Calculated properties

We ran r²SCAN on NaIn2GaI4 in P2/m, monoclinic and found that its direction-averaged hole mass m_h (harmonic mean) is 0.263 m0.
When MnHf3Se7 in P-3, trigonal is calculated with r2SCAN+U, the modulus of elasticity in shear is 24 GPa and the modulus of elasticity is 59 GPa.
We ran r²SCAN on TaCuZn2 in P4mm, tetragonal and found that its phonon-limited in-plane resistivity ρ_ab at 300 K is 9.899 μΩ-cm, its phonon-limited resistivity along the c axis at 300 K is 16.17 μΩ-cm, its electron-phonon mass enhancement parameter λ is 0.372 and its electronic mean free path ℓ at 300 K is 10.02 nm.
When Al on Ti's site in CsNaTiO3 in Cmcm is calculated with r2SCAN with HSE06 band edges, the transition level ε(+/0) measured down from the CBM is 4.40 eV, the transition level ε(0/-) measured from the VBM is 1.65 eV and the transition level ε(0/-) measured down from the CBM is 3.51 eV.
We ran TPSS on TiNbCo6 in Fm-3m, cubic and found that its electronic DOS in a window of about ±0.2 eV centered on the Fermi energy is 0.979 states/eV per atom.
We ran HLE17 on MgZnPbMnO6 in R3, rhombohedral and found that its total magnetic moment per atom is 0.30 μ_B/atom.
We ran r²SCAN on LiV7O16 in Pm (remark: the magnetic order is undecided) and found that its largest atom-resolved magnetic moment is 1.07 μB, its net magnetization is 0.17 T, its abs((N_↑ − N_↓)/(N_↑ + N_↓)) at E_F is 100 % and its energy change from FM to the most stable non-FM ordering is 2 meV per magnetic atom.
When LiGdSe2 in I4_1/amd, tetragonal is calculated with r²SCAN, the minimum Gd–Se interatomic distance is 2.86 Å and the minimum Li–Se interatomic distance is 2.86 Å.
When a neutral B vacancy in SrYBS4 in P2_1/m, monoclinic (B-rich regime) is calculated with r²SCAN (remark: Another defect let the crystal relax to a form that is 3 meV per atom lower, so the crystal is unstable at 0 K, and these numbers are for the undistorted form), the E_f (unrelaxed) is 4.82 eV.
We ran r²SCAN on AuZn4 in I4/m, tetragonal and found that its elastic constant C11 is 140 GPa, its elastic constant C12 is 95.7 GPa, its elastic constant C13 is 95.7 GPa, its elastic constant C33 is 138 GPa, its elastic constant C44 is 20.6 GPa and its elastic constant C66 is 24.4 GPa.
We ran r²SCAN on La8C3N in P6_3mc, hexagonal and found that its 5d-projected local density of states at the Fermi level per eV per lanthanum atom is 0.57, its 4f-projected local density of states at the Fermi level per eV per lanthanum atom is 0.047, its 2p-projected local density of states at the Fermi level per eV per carbon atom is 0.086 and its 2p-projected local density of states at the Fermi level per eV per nitrogen atom is 0.039.
We ran GGA-PBEsol on Fe2CrCSn in P4/mmm, tetragonal and found that its electronic DOS in a window of about ±0.2 eV centered on the Fermi energy is 0.907 states/eV per atom, its spin polarization near the Fermi level is -9.37 %, its G_H is 111.1 GPa, its E_VRH is 280.3 GPa, its c11 is 361.3 GPa and its c12 is 67.07 GPa.
We ran r2SCAN+rVV10 on C5H5ClN2 in P2_1/c, monoclinic and found that its formation enthalpy is -0.09 eV atom⁻¹.
When Sc3AsP2 in Pnma, orthorhombic is calculated with r²SCAN, the spectral reflectance R(λ) at 450 nm is 40 %, the spectral reflectance R(λ) at 550 nm is 41 %, the spectral reflectance R(λ) at 633 nm is 42 % and the spectral reflectance R(λ) at 650 nm is 43 %.
When chalcopyrite ZnSiAs2 in I-42d is calculated with GGA-PBE, the calculated smallest direct gap is 0.89 eV. When it is measured, the smallest direct gap is 2.13 eV (chalcopyrite, 300 K, A transition, pseudodirect material).
When Na2U2O7 in C2/m is calculated with r²SCAN, the energy above hull (E_hull) is 0.0 meV per atom, the cohesive energy E_c is 6.02 eV atom⁻¹, the crystallographic density D_x is 6.57 g/cm3 and the energy of formation including the spin-orbit interaction is -3.057 eV atom⁻¹. Experimentally, Na2U2O7 (clarkeite, R-3m) has a density of 6.39 g/cm³. Experimentally, Na2U2O7 (phase not stated) has a formation enthalpy of -3203.8 kJ/mol (powder, 298.15 K, solution calorimetry).
We ran MACE-MPA-0+D3(BJ) (machine-learned potential) on HfPt3S8 in P-3m1, trigonal and found that its lowest zone-center optical phonon frequency (negative if imaginary) is 19.85 cm⁻¹.
When Mg2Pb3GeSn2S8 in C2/m, monoclinic is calculated with r²SCAN (remark: doubtful: the gap is so narrow that the bands may be inverted), the effective mass of electrons is 0.17 m0.
We ran r²SCAN on BaHfPt in P4/nmm, tetragonal and found that its Ba 5p orbital occupancy per atom is 6.0, its mean energy of the filled barium 5p states measured from the Fermi level is -14.07 eV, its Hf 5d orbital occupancy per atom is 3.2, its mean energy of the filled hafnium 5d states measured from the Fermi level is -2.35 eV, its Pt 5d orbital occupancy per atom is 8.9 and its mean energy of the filled platinum 5d states measured from the Fermi level is -3.95 eV.
When Sc8FeGa3 in P6_3mc, hexagonal is calculated with r²SCAN, the modulus of elasticity in shear is 40.7 GPa, the modulus of elasticity is 102 GPa, the Poisson's ratio σ is 0.26, the crystallographic density D_x is 4.28 g/cm3, the hydrostatic bulk modulus is 69.2 GPa and the universal anisotropy is 0.22.
When NbWMn2 in Pm-3m, cubic is calculated with MACE-MPA-0 (machine-learned potential), the bulk modulus B_0 is 256 GPa.
We ran r2SCAN+rVV10 shifted to the HSE06 gap on Cs2Au2PaTe4 in C2/m, monoclinic and found that its photon energy hν at the 10 per micron onset of direct absorption is 2.60 eV and its ideal solar conversion efficiency of a 0.5 micron thick PV cell without phonon-assisted absorption is 19.7 %.
We ran PBE0 on half-Heusler TiCoSb in F-43m (+2.4% biaxial strain in the (001) plane) and found that its calculated band-gap energy is 2.00 eV.
When SbNbO4 in Cmc2_1, orthorhombic is calculated with r²SCAN, the volume per atom is 13.9 A^3/atom. In the lab, SbNbO4 (Pna21) shows a volume of 13.47 Å³/atom (diffraction).
We ran r2SCAN+rVV10 shifted to the HSE06 gap on IrTe6Br3 in R-3c and found that its long-wavelength index of refraction is 3.35, its ε_∞ is 11.2, its n(589 nm) is 4.46, its zero-frequency electronic birefringence Δn(0) is 0.315, its birefringence Δn at 589 nm is 0.305 and its photon energy hν at the 1 per micron onset of direct absorption is 1.81 eV.
We ran HSE on HfVAt6 in P-31m and found that its calculated band-gap energy is 2.24 eV.
When RuRh2Al3 in P4/mmm, tetragonal is calculated with r²SCAN, the Ru 4d orbital occupancy per atom is 7.7, the mean energy of the filled ruthenium 4d states measured from the Fermi level is -2.22 eV, the Rh 4d orbital occupancy per atom is 8.5, the mean energy of the filled rhodium 4d states measured from the Fermi level is -3.04 eV, the Al 3p orbital occupancy per atom is 2.0 and the mean energy of the filled aluminum 3p states measured from the Fermi level is -4.16 eV.
We ran r²SCAN on Y4CuAg2Al in R-3m and found that its modulus of elasticity in shear is 27.8 GPa, its modulus of elasticity is 73.9 GPa, its Poisson's ratio σ is 0.33, its crystallographic density D_x is 5.94 g/cm3, its hydrostatic bulk modulus is 71.0 GPa and its universal anisotropy is 0.62.
We ran r2SCAN+rVV10 on thorium monophosphide (100) on top of Cu2ZnGeTe4(001) and found that its d_min (film–substrate) is 2.88 Å and its interface dipole (ID) is -2.31 eV.
We ran r²SCAN on CoBe3 in I4/mmm and found that its closest Be–Be contact distance is 2.18 Å and its minimum Co–Be interatomic distance is 2.18 Å.
When NaCl is calculated with SCAN, the c33 is 67.7 GPa, the c44 is 14.6 GPa and the c66 is 14.6 GPa. As measured, it has a C44 of 12.8 GPa (cubic, single crystal, 298 K, adiabatic) and a C66 of 12.8 GPa (single crystal).
We ran r2SCAN+U+rVV10 on TlSnVBr6 in P312, trigonal and found that its electron effective mass m_n* (density of states) is 6.9 m0, its N_c at 300 K is 4.6e+20 cm⁻³, its energy offset of the next same-spin conduction band is 2.19 eV, its effective mass of holes is 11 m0, its m_h* (DOS) is 12 m0 and its N_V (300 K) is 1e+21 cm⁻³.